Formula	Space group	System	Theory	Result	measured
calcium niobium fluoride CaNbF7	P21/m	-	r2SCAN shifted to the HSE06 gap	threshold energy for direct absorption of 1 per micrometer 6.88 eV; calculated absorption onset energy minus bandgap 0.12 eV; threshold energy for direct absorption of 10 per micrometer 7.27 eV; α at 589 nm (direct transitions only) 0.00 per μm; ideal solar conversion efficiency of a 0.5 micron thick PV cell without phonon-assisted absorption 0.0 %	-
LaMg3Bi3 intermetallic	R-3	Ni incorporated on the Mg sublattice (NiMg)	r2SCAN+rVV10 with HSE06 band edges	transition level ε(0/-1) measured from the VBM 0.35 eV; transition level ε(0/-1) measured down from the CBM 0.70 eV; transition level ε(-1/-2) measured from the VBM 0.94 eV; transition level ε(-1/-2) measured down from the CBM 0.11 eV	-
β-InSe	P63/mmc	Re substituting for Se, 6.25% Re	MVS	net μ_spin per cell 3 μ_B; maximum atom-resolved spin moment 2.350 μ_B	-
CeNi5Sn intermetallic	P63/mmc	-	DFT-r2SCAN	density of states at the Fermi level 0.73 per eV per atom	-
Co3Be4B2	P-62m	spin-orbit: if heavy	isotropic Eliashberg theory in r2SCAN	r2SCAN-based isotropic Migdal–Eliashberg critical temperature corrected for spin-orbit interaction where applicable 0.0 K	-
calcium rhodium arsenide CaRhAs	P-62m	-	DFT-r2SCAN	bulk modulus 103 GPa	-
HfPd3	R-3m	-	DFT-r2SCAN	Hf 5d projected DOS at the Fermi level (states/eV per Hf atom) 0.26; Pd 4d projected DOS at the Fermi level (states/eV per Pd atom) 0.13	-
gallium(II) oxide (GaO)	Imm2	-	strained cells' levels (r2SCAN, without spin-orbit coupling)	conduction-band deformation potential 7.3 eV	-
SrAlSn	P63/mmc	-	linear response in r2SCAN	λe-ph 0.21	-
ilmenite-type magnesium metagermanate	R-3	-	DFT-r2SCAN	conduction-band effective mass 0.37 mₑ	-
cesium lithium bismuth iodide CsLi2BiI6	R-3	-	r2SCAN+rVV10 shifted to the HSE06 gap	ordinary index no at 589 nm (E ⊥ c) 2.23; index of refraction along c at a wavelength of 589 nm 2.14	-
magnesium yttrium telluride MgY2Te4	C2/m	(010) surface, 10.6 Å thick film	DFT-HSE06	calculated band-gap energy 1.9 eV	-
monoclinic silicon diphosphate	-	-	DFT-r2SCAN	Δa/a (%) per 1% ΔV/V 0.37; percent change in lattice parameter b per 1% change in volume 0.31; percent expansion of the c axis for 1% volume expansion 0.33	-
francium cadmium zinc fluoride Fr2CdZn3F12	R-3m	-	DFT-r2SCAN	average volume per atom 16 Å³ per atom	-
TaPd2 intermetallic	Immm	(001) biaxial strain, ε∥ = +3.6%, ε⊥ = 0	DFT-HSE06	lowest zone-centre optic mode frequency (negative when imaginary) 99.34 cm-1	-
Au2Al	C2/c	-	PET-OMAD-S (machine-learned potential)	average volume per atom 16 Å³ per atom	-
1T-VTe2	P-3m1	+2.25% shear strain between [1-100] and [11-20]	rVV10	net magnetization 0.4 μB/atom	-
TlSb4F13	I-4	electrons	r2SCAN+SOC	S (300 K, doping 1e+18 cm⁻³) -551 μV K⁻¹; S (300 K, doping 1e+19 cm⁻³) -354 μV K⁻¹; S (300 K, doping 1e+20 cm⁻³) -172 μV K⁻¹; S (300 K, doping 1e+21 cm⁻³) -73 μV K⁻¹	-
trivanadium pentoxide (V3O5)	P2/c	-	r2SCAN+U	average volume per atom 10 Å³ per atom	volume = 10.24 Å³/atom (diffraction)
ScNbPt2Sn2 intermetallic	Pmn21	-	DFT-HSE06	calculated direct gap Eg^dir 1.18 eV; calculated energy gap including spin-orbit interaction 0.88 eV; calculated spin-orbit-corrected direct band-gap energy 1.12 eV	-
La2Tm3Ru2	C2/c	(111) surface	DFT-r2SCAN	E_surf 1.0 J m⁻²	-
wurtz-kesterite Li2ZnSnSe4	-	Sn-on-Zn antisite (SnZn), at the defect's most favorable μ limit	r2SCAN with HSE06 band edges	defect formation energy with EF halfway between the VBM and CBM 0.83 eV	-
AuTiS2	P63/mmc	-	DFT-r2SCAN	electron effective mass in the ab plane 1.3 mₑ; electron mass parallel to the c-axis 2.8 mₑ	-
calcium copper zinc arsenide Ca2CuZn2As3	P63/mmc	-	DFT-r2SCAN	energy above the hull (EAH) 0.0 meV/atom; cohesive energy 3.31 eV atom⁻¹; D_calc 5.07 g cm⁻³	-